MoSi2-type Cr2Al by PBEsol+DMFT → electronic specific heat coefficient 9.855 mJ/(mol K²)
Ti2VMoN2 (Imm2, No. 44) by PBEsol+DMFT → electronic specific heat coefficient 12.276 mJ/(mol K²)
Hf3Pd2Al3 (P-62m), -2% uniaxial strain along [1-100] by PBEsol+DMFT → electronic specific heat coefficient 11.096 mJ/(mol K²)
RuPtAl2 (Pmmm, No. 47) by PBEsol+DMFT → electronic specific heat coefficient 1.972 mJ/(mol K²)
niobium disulphide (NbS2) (R3m, No. 160) by PBEsol+DMFT → electronic specific heat coefficient 5.094 mJ/(mol K²); vs measured: NbS2 (P63/mmc): Sommerfeld coefficient = 18.39 mJ/(mol K²) (below 10 K, from the heat capacity, on a polycrystal)
LuCoC2 (Amm2, No. 38) by PBEsol+DMFT → electronic specific heat coefficient 5.116 mJ/(mol K²); vs measured: Sommerfeld coefficient = 5.92 mJ/(mol K²) (from 1.7 to 7.7 K, from the heat capacity, on a single crystal)
Ti2Nb2MoCo3 (P4mm, No. 99), periodic 2/2 multilayer by PBEsol+DMFT → electronic specific heat coefficient 37.288 mJ/(mol K²)
WCo2Al (Fm-3m, No. 225) by PBEsol+DMFT → electronic specific heat coefficient 30.124 mJ/(mol K²)
TaW2VP4 (C2, No. 5) by PBEsol+DMFT → electronic specific heat coefficient 10.000 mJ/(mol K²)
NbTe3 (Cmcm, No. 63) by PBEsol+DMFT → electronic specific heat coefficient 4.544 mJ/(mol K²)
D019 WCo3 (P63/mmc), -1% uniaxial strain along [0001] by PBEsol+DMFT → electronic specific heat coefficient 17.100 mJ/(mol K²)
Mn3N, (11-20) surface slab, thickness ≈ 8 Å, Re substituted for the outermost Mn by PBEsol+DMFT → electronic specific heat coefficient 11.284 mJ/(mol K²)